| Formula | Symmetry | System | Method | Remark | Result | experimental value |
|---|---|---|---|---|---|---|
| Ba2GaSn2 | C2/m | - | r²SCAN | - | bulk modulus 31 GPa | - |
| Cd5ZnSe6 | P1 | Au substituting for Cd (site 1 of 5), 1 in 10 | PET-OMAD-S (machine-learned potential) | - | substitutional energy 1.9 eV | - |
| GeMgRh2 | Fm-3m | - | r²SCAN | - | density of states at the Fermi energy 0.27 per eV per atom | - |
| CoPtRu5W5 | Imm2 | - | SevenNet-l3i5 (machine-learned potential) | - | formation energy 0.0 eV per atom | - |
| CInTi2 | P6_3/mmc | - | PET-OMAD, Reuss's bound at 300 K, on a structure that the potential relaxed and DFT didn't | - | bulk modulus 124 GPa | bulk modulus = 148 GPa (MAX phase) |
| AlBeInS4 | I-4 | - | r²SCAN | - | theoretical density 3.156 g/cm3; mean distance to the closest neighbouring atom 2.191 Å; lattice parameter a 5.402 Å; lattice constant c 10.06 Å; average nearest-neighbor distance around S (CN = 3) 2.286 Å | - |
| Ag3F12LiRb2 | R-3 | - | r²SCAN shifted to the HSE06 gap | - | long-wavelength refractive index 1.68; high-frequency relative permittivity 2.82; refractive index at 589 nm 1.72; birefringence Δn at long wavelengths 0.146; birefringence at a wavelength of 589 nm 0.166; V-number 20 | - |
| CeNaO4Ti | P4/nmm | - | r²SCAN+U | - | Ti NQCC (absolute value) 14.1 MHz; highest nuclear quadrupole resonance frequency of titanium 3.02 MHz | - |
| P21/m HfTe3(10-1) on Pnma MoO3(100) | - | - | r²SCAN+rVV10 | this method failed a lab check: work of separation | W_sep 0.529 J m-2 | - |
| Na3Ba2USe6 | C2/m | - | r²SCAN+rVV10 | - | abs(m_spin) on U (SOC) 1.22 Bohr magnetons | - |
| Co2NiSn4 | R-3m | - | PBEsol | - | minimum optical phonon frequency ω_min at the Γ point (imaginary modes negative) 96.55 cm⁻¹ | - |
| Al2B2Fe3 | Cmmm | (110) facet, 11.4 Å film | PBEsol | - | net magnetization 0.4 μ_B/atom | - |
| Zr8O2N | P-3m1 | - | r²SCAN | - | occupation n_4d per Zr atom 2.8; DOS-weighted average of E − EF over occupied Zr 4d states -1.85 eV; occupation n_2p per O atom 4.8; DOS-weighted average of E − EF over occupied O 2p states -6.87 eV; occupation n_2p per N atom 4.1; DOS-weighted average of E − EF over occupied N 2p states -4.93 eV | - |
| SeTeZn2 | R3m | - | GW (G0W0 from r²SCAN) | - | calculated smallest direct gap 1.88 eV; spectral weight of the quasiparticle peak at the VBM 0.78; quasiparticle renormalization factor Z at the CBM 0.80; calculated band-gap energy (incl. SOC) 1.63 eV; calculated smallest same-k valence-to-conduction gap with SOC 1.63 eV | ZnSe0.5Te0.5 (alloy, F-43m): band gap = 2.12 eV |
| tantalum diboride (TaB2) | P6_3/mmc | - | PBEsol | - | N(E) within ~0.4 eV of EF 0.107 states/eV per atom; GH 243.4 GPa; E_VRH 573.5 GPa; C11 582.6 GPa; C12 131.6 GPa; C13 146.5 GPa | TaB2 (P6/mmm): shear modulus = 228 GPa (powder), Young's modulus = 551 GPa (powder) |
| AgCl6LaRb2 | Fm-3m | +0.75% biaxial strain in the (110) plane | r²SCAN | - | ΔE vs. the undeformed cell 0.210 meV atom⁻¹; average in-plane stress (tensile positive) 0.198 GPa | - |
| In2PoS4 | I4/m | - | r²SCAN+rVV10 | - | formation energy -0.5 eV per atom | - |
| AgCuInSc | F-43m | -1% biaxial strain in the (001) plane | HSE06 | - | minimum optical phonon frequency ω_min at the Γ point (imaginary modes negative) 105.0 cm⁻¹ | - |
| Nb2W5 | R-3m | - | r²SCAN | - | interband imaginary permittivity ε″ at 0.5 eV 41; interband imaginary permittivity ε″ at 0.75 eV 34; interband imaginary permittivity ε″ at 1 eV 35; interband imaginary permittivity ε″ at 1.25 eV 34; interband imaginary permittivity ε″ at 1.5 eV 31; interband imaginary permittivity ε″ at 2 eV 24 | - |
| AgSe4Sr2Y | P2/m | - | r²SCAN+rVV10 | - | 44 component of the elastic stiffness tensor in Voigt notation 26.0 GPa; 55 component of the elastic stiffness tensor in Voigt notation 29.6 GPa; 66 component of the elastic stiffness tensor in Voigt notation 31.2 GPa; 15 component of the elastic stiffness tensor in Voigt notation -8.8 GPa; 25 component of the elastic stiffness tensor in Voigt notation 5.6 GPa; 35 component of the elastic stiffness tensor in Voigt notation 2.1 GPa | - |
| Ca4Cl2Se3 | R-3m | - | r²SCAN+rVV10 | - | theoretical density 3.30 g/cm3; decomposition energy ΔEd (compound minus competing phases) 11 meV atom⁻¹; crystal binding energy relative to isolated atoms 4.66 eV per atom | - |
| Cs2S4Zn3 | Ibam | neutral S-site vacancy, 36-atom cell, from the pure elements | SevenNet-l3i5 (machine-learned potential) | - | defect formation enthalpy ΔHf 3.2 eV | - |
| FrNa2AsS4 | I-42m | - | r²SCAN+rVV10 | - | distance to the convex hull 30 meV atom⁻¹; theoretical density 3.44 g/cm3; E_form (SOC) -0.944 eV per atom | - |
| BaCaCuGe3 | Fmmm | - | r²SCAN | - | σ_abs/V for a small spherical nanoparticle in water at λ = 400–700 nm 13 μm²/μm³; σ_abs/V for a small spherical nanoparticle in water at λ = 700–1350 nm 4.6 μm²/μm³ | - |